[MACE-MPA-0 (machine-learned potential)] BaSr3Pt4Te4 (space group C2/m), +1% uniaxial strain along [010]: volume = 28 Å^3/atom
[HSE06] PtPdAgGa (space group Cmm2): volume = 15 Å^3/atom
[PBEsol] Co₄Li₂MoTa (space group P4/mmm, no. 123): volume = 12 Å^3/atom
[r2SCAN] AgF₆Na (space group R-3m, no. 166), under 1.5 GPa: volume = 13 Å^3/atom
[LDA] As₂Se₃ (diarsenic triselenide) (space group P-3m1, no. 164): volume = 22 Å^3/atom; vs expt.: As2Se3 (P21/c): volume = 25.62 Å³/atom (diffraction)
[r2SCAN+rVV10] HgI₄NaRb (space group P2₁/m, no. 11): volume = 41 Å^3/atom
[PBEsol] ScBiS3 (space group P21/m): volume = 25 Å^3/atom
[SevenNet-l3i5 (machine-learned potential)] CaCdMo2O8 (space group I-4): volume = 13 Å^3/atom